Crystal & Space group & System & Theory & Remark & Result \\
\hline
monoclinic rubidium lithium beryllium iodide (RbLiBeI4) & P2_1/m & - & r2SCAN+rVV10 & - & nearest neighbours (Be–I) 2.40 Å; nearest neighbours (Li–I) 2.76 Å; nearest neighbours (Rb–I) 3.67 Å \\
amorphous Te80Ge13Ga7 & - & - & r2SCAN+rVV10 & a learned potential made the glass & harmonic heat capacity (500 K) 0.212 J/(g K); harmonic heat capacity (600 K) 0.213 J/(g K) \\
triclinic silver iron zirconium oxide (Ag2Fe2ZrO5) & P1 & - & r2SCAN+U & - & energy of formation -1.76 eV/atom \\
Na2AgInSe2 & P-6m2 & on the lattice of Na2AgAuSe2 & WC & - & density of states within about 0.2 eV of the Fermi level 0.276 states/eV per atom \\
tetragonal Fe3Pd4Au intermetallic & P4/mmm & - & r²SCAN & - & shear modulus 57 GPa; Young's modulus 154 GPa \\
rhombohedral potassium lanthanum sulfide & R-3m & - & an estimate of Ce³⁺'s light (PBEsol ΔSCF and a learned potential's force constants) & - & estimated Stokes shift of Ce³⁺ 0.27 eV; estimated width of each of Ce³⁺'s two emission bands at 300 K 205 meV \\
rhombohedral Sc2HfFe9 intermetallic & R-3m & - & r²SCAN & - & plasma frequency 3.17 eV; rms Fermi velocity 3.18 ×10⁵ m/s; resistivity times mean free path 18.1 ×10⁻¹⁶ Ω m²; lowest plasma frequency 2.43 eV; highest plasma frequency 3.48 eV; resistivity times mean free path along best axis 15.3 ×10⁻¹⁶ Ω m² \\
BaRh2F12 & P-1 & - & r2SCAN+rVV10 & - & electron mass within layers 14 m_e; electron density of states mass 15 m_e; effective density of conduction states at 300 K 1.5e+21 per cm³; distance to the next conduction band of its spin 0.01 eV; hole mass 28 m_e; hole mass within layers 18 m_e \\